DFT results

Formula; Symmetry; Case; Theory; Remark; Result; measured
BaMg2Sb2; #139; element: Ba; PBEsol, harmonic; -; "ratio of the lowest phonon gap's upper edge to its lower (1 if there is no gap) by PBEsol 1.41; zero-point energy by PBEsol 25.1 meV per atom; vibrational entropy at 298 K by PBEsol 206.5 J/(mol K); mean frequency of Ba's vibrations by PBEsol 57 cm⁻¹; mean force constant of Ba by PBEsol 29 N/m; root-mean-square displacement of Ba along one axis at 0 K by PBEsol 0.0489 Å"; -
bcc Ta; -; -; PET-OMAD-S (machine-learned potential); -; "mean linear thermal expansion coefficient at 300 K 7.894 10⁻⁶/K; mean Grüneisen parameter at 300 K 1.836; heat capacity at constant pressure at 300 K 24.65 J/(mol K); entropy at 298.15 K 43.20 J/(mol K)"; linear thermal expansion coefficient 6.5 10⁻⁶/K (bcc, 293 K), Grüneisen parameter 1.75 (293 K, from expansion), heat capacity 25.7 J/(mol K) (bcc, 298 K), standard entropy 41.5 J/(mol K) (298.15 K, evaluated compilation)
MgIn; P4/mmm; -; PET-OMAD, quasi-harmonic to first order, at constant pressure (on a structure that the potential relaxed and DFT didn't); -; heat capacity at constant pressure at 300 K by a learned potential 51.2 J/(mol K); -
Ni4BeB4; #15; -; a learned potential, quasi-harmonic to first order, at constant pressure, on a structure that the potential relaxed and DFT didn't; -; heat capacity at constant pressure at 300 K by a learned potential 169.2 J/(mol K); -
ordered Rb0.25K0.75Cl; #221; -; DFT-PBEsol; -; "mean linear thermal expansion coefficient at 300 K 38.07 10⁻⁶/K; mean Grüneisen parameter at 300 K 1.619; heat capacity at constant pressure at 300 K 51.40 J/(mol K); entropy at 298.15 K 86.74 J/(mol K)"; -
2H-CuAlO2; P63/mmc; -; DFT-PBEsol; -; "lowest optical phonon at the zone centre (negative if imaginary) 74.10 cm⁻¹; mean linear thermal expansion coefficient at 300 K 6.422 10⁻⁶/K; thermal expansion coefficient across the c axis at 300 K 9.044 10⁻⁶/K; thermal expansion coefficient along the c axis at 300 K 1.176 10⁻⁶/K; mean Grüneisen parameter at 300 K 1.141; heat capacity at constant pressure at 300 K 71.32 J/(mol K)"; CuAlO2 (delafossite, R-3m): linear thermal expansion coefficient 4.1 10⁻⁶/K (along c), linear thermal expansion coefficient 4.1 10⁻⁶/K (along c, 298 to 1273 K)
InN; -; -; PET-OMAD-S (machine-learned potential); -; entropy at 298.15 K 46.90 J/(mol K); standard entropy 10.4 cal/(mol K) (298.15 K)
CuAu-ordered In0.5Ga0.5Sb; #115; -; DFT-PBEsol; -; "mean linear thermal expansion coefficient at 300 K 6.055 10⁻⁶/K; mean Grüneisen parameter at 300 K 0.670; heat capacity at constant pressure at 300 K 48.20 J/(mol K); entropy at 298.15 K 83.42 J/(mol K)"; -
Th5SiSb3; #193; -; PBEsol, quasi-harmonic to first order, at constant pressure, with the electrons' part, if any; -; heat capacity at constant pressure at 300 K by PBEsol 225.0 J/(mol K); -
B19 WIr; -; -; DFT-PBEsol; -; "lowest optical phonon at the zone centre (negative if imaginary) 101.2 cm⁻¹; mean linear thermal expansion coefficient at 300 K 5.475 10⁻⁶/K; mean Grüneisen parameter at 300 K 2.204; heat capacity at constant pressure at 300 K 49.00 J/(mol K); entropy at 298.15 K 68.86 J/(mol K)"; -
filled Re3B-type V3PN; -; -; PBEsol, quasi-harmonic to first order, at constant pressure, with the electrons' part, if any; -; heat capacity at constant pressure at 300 K by PBEsol 105.0 J/(mol K); -
La4P3Se; #221; -; PET-OMAD-S (machine-learned potential); -; "mean linear thermal expansion coefficient at 300 K 18.70 10⁻⁶/K; mean Grüneisen parameter at 300 K 2.422; heat capacity at constant pressure at 300 K 199.52 J/(mol K); entropy at 298.15 K 304.08 J/(mol K)"; -
Rb2PdC2; #164; -; DFT-PBEsol; -; "mean linear thermal expansion coefficient at 300 K 20.29 10⁻⁶/K; mean Grüneisen parameter at 300 K 1.158; heat capacity at constant pressure at 300 K 107.65 J/(mol K); entropy at 298.15 K 180.10 J/(mol K)"; -
FeNiSi2; #4; element: Ni; r2SCAN, harmonic; -; "ratio of the lowest phonon gap's upper edge to its lower (1 if there is no gap) by r2SCAN 1; zero-point energy by r2SCAN 53.6 meV per atom; vibrational entropy at 298 K by r2SCAN 81.6 J/(mol K); mean frequency of Ni's vibrations by r2SCAN 210 cm⁻¹; mean force constant of Ni by r2SCAN 170 N/m; root-mean-square displacement of Ni along one axis at 0 K by r2SCAN 0.0389 Å"; -
CsCl-type LaTl; Pm-3m; -; r2SCAN, harmonic; -; "ratio of the lowest phonon gap's upper edge to its lower (1 if there is no gap) by r2SCAN 1; zero-point energy by r2SCAN 12.6 meV per atom; vibrational entropy at 298 K by r2SCAN 112.2 J/(mol K)"; -
NaAlSi; #129; P = 6 GPa; PET-OMAD-S (machine-learned potential); -; "lowest optical phonon at the zone centre (negative if imaginary) 142.7 cm⁻¹; mean linear thermal expansion coefficient at 300 K 13.27 10⁻⁶/K; thermal expansion coefficient across the c axis at 300 K 12.31 10⁻⁶/K; thermal expansion coefficient along the c axis at 300 K 15.19 10⁻⁶/K; mean Grüneisen parameter at 300 K 1.288; heat capacity at constant pressure at 300 K 67.11 J/(mol K)"; -
Lu2TeO6; P21212; -; r2SCAN+rVV10, harmonic; -; "ratio of the lowest phonon gap's upper edge to its lower (1 if there is no gap) by r2SCAN 1.03; zero-point energy by r2SCAN 67.7 meV per atom; vibrational entropy at 298 K by r2SCAN 184.5 J/(mol K)"; -
Sc6Be16Si7; #174; -; a learned potential, harmonic, on a structure that the potential relaxed and DFT didn't; -; "ratio of the lowest phonon gap's upper edge to its lower (1 if there is no gap) by a learned potential 1; zero-point energy by a learned potential 72.6 meV per atom; vibrational entropy at 298 K by a learned potential 455 J/(mol K)"; -
Na2PdAs2; #63; temperature: 600; self-consistent phonons (a learned potential corrected by r2SCAN+rVV10, on DFT's structure as the potential relaxed it when warm); -; "lowest static frequency in the superlattice at 600 K by SCPH in a potential corrected to r2SCAN 17 cm⁻¹; static frequency of the softest mode that doubles the cell at 600 K by SCPH in a potential corrected to r2SCAN 17 cm⁻¹; static frequency of the lowest optical mode at Γ at 600 K by SCPH in a potential corrected to r2SCAN 35 cm⁻¹; anharmonicity σ at 600 K by SCPH in a potential corrected to r2SCAN+rVV10 0.40; vibrational free energy at 600 K by SCPH in a potential corrected to r2SCAN -196.4 meV per atom; vibrational entropy at 600 K by SCPH in a potential corrected to r2SCAN 281.5 J/(mol K)"; -
Li3BiTe3; #148; -; a learned potential, quasi-harmonic to first order, at constant pressure, on a structure that the potential relaxed and DFT didn't; -; heat capacity at constant pressure at 300 K by a learned potential 167.3 J/(mol K); -
stishovite (SiO2); #136; -; DFT-PBEsol; -; "mean linear thermal expansion coefficient at 300 K 4.315 10⁻⁶/K; mean Grüneisen parameter at 300 K 1.242; heat capacity at constant pressure at 300 K 42.51 J/(mol K); entropy at 298.15 K 24.954 J/(mol K)"; linear thermal expansion coefficient 7.8 10⁻⁶/K (stishovite, along a, 300 K), Grüneisen parameter 1.35 (stishovite, 298 K), heat capacity 43.23 J/(mol K) (stishovite, 298 K), standard entropy 6.13 cal/(mol K) (stishovite, 298 K)
CaNi2P2; I4/mmm; -; PBEsol, harmonic; -; "ratio of the lowest phonon gap's upper edge to its lower (1 if there is no gap) by PBEsol 1.16; zero-point energy by PBEsol 43.5 meV per atom; vibrational entropy at 298 K by PBEsol 127.0 J/(mol K)"; -
TaV3; Fm-3m; -; PET-OMAD-S (machine-learned potential); -; "mean linear thermal expansion coefficient at 300 K 9.873 10⁻⁶/K; mean Grüneisen parameter at 300 K 1.762; heat capacity at constant pressure at 300 K 96.00 J/(mol K); entropy at 298.15 K 137.48 J/(mol K)"; -
B32 LiCd; -; -; DFT-PBEsol; -; "lowest optical phonon at the zone centre (negative if imaginary) 119.6 cm⁻¹; mean linear thermal expansion coefficient at 300 K 25.90 10⁻⁶/K; mean Grüneisen parameter at 300 K 1.504; heat capacity at constant pressure at 300 K 48.14 J/(mol K); entropy at 298.15 K 70.24 J/(mol K)"; linear thermal expansion coefficient 38 10⁻⁶/K (293 K)
LaN; #186; -; PET-OMat, harmonic, on a structure that the potential relaxed and DFT didn't; -; "ratio of the lowest phonon gap's upper edge to its lower (1 if there is no gap) by a learned potential 1.38; zero-point energy by a learned potential 43.5 meV per atom; vibrational entropy at 298 K by a learned potential 57.6 J/(mol K)"; LaN (cubic, Fm-3m): standard entropy 60.5 J/(mol K) (298 K)
B33 TiNi; Cmcm; -; PBEsol, quasi-harmonic to first order, at constant pressure; -; heat capacity at constant pressure at 300 K by PBEsol 48.2 J/(mol K); TiNi (phase not stated): heat capacity 48.2 J/(mol K) (approximate value)
ThBi; #225; -; PBEsol, harmonic; -; "ratio of the lowest phonon gap's upper edge to its lower (1 if there is no gap) by PBEsol 1.15; zero-point energy by PBEsol 15.9 meV per atom; vibrational entropy at 298 K by PBEsol 100.6 J/(mol K)"; -
B1 KH; -; -; PET-OMAD-S (machine-learned potential); doubtful; "mean linear thermal expansion coefficient at 300 K 44.79 10⁻⁶/K; mean Grüneisen parameter at 300 K 1.371; heat capacity at constant pressure at 300 K 39.58 J/(mol K); entropy at 298.15 K 52.54 J/(mol K)"; linear thermal expansion coefficient 31.9 10⁻⁶/K (295 to 543 K, in situ synchrotron powder XRD), heat capacity 38 J/(mol K) (298 K)
W; -; -; DFT-PBEsol; -; "mean linear thermal expansion coefficient at 300 K 4.392 10⁻⁶/K; mean Grüneisen parameter at 300 K 1.694; heat capacity at constant pressure at 300 K 24.19 J/(mol K); entropy at 298.15 K 33.04 J/(mol K)"; linear thermal expansion coefficient 4.6 10⁻⁶/K (bcc, 300 K), Grüneisen parameter 1.62 (bcc), heat capacity 25.4 J/(mol K) (bcc, 293 K), standard entropy 32.6 J/(mol K) (298.15 K, evaluated compilation)
BeSO4; I-4; -; DFT-PBEsol; -; "lowest optical phonon at the zone centre (negative if imaginary) 170.2 cm⁻¹; mean linear thermal expansion coefficient at 300 K 14.42 10⁻⁶/K; thermal expansion coefficient across the c axis at 300 K 24.03 10⁻⁶/K; thermal expansion coefficient along the c axis at 300 K -4.782 10⁻⁶/K; mean Grüneisen parameter at 300 K 0.631; heat capacity at constant pressure at 300 K 86.52 J/(mol K)"; heat capacity 85.8 J/(mol K) (α, tetragonal)
LiGdO2; Cmc21; -; a learned potential, harmonic, at constant volume, on a structure that the potential relaxed and DFT didn't; -; harmonic heat capacity at 298 K by a learned potential 76.4 J/(mol K); -
CaCo4O5; #60; -; a learned potential, harmonic, on a structure that the potential relaxed and DFT didn't; -; "ratio of the lowest phonon gap's upper edge to its lower (1 if there is no gap) by a learned potential 1.25; zero-point energy by a learned potential 58.9 meV per atom; vibrational entropy at 298 K by a learned potential 216 J/(mol K)"; -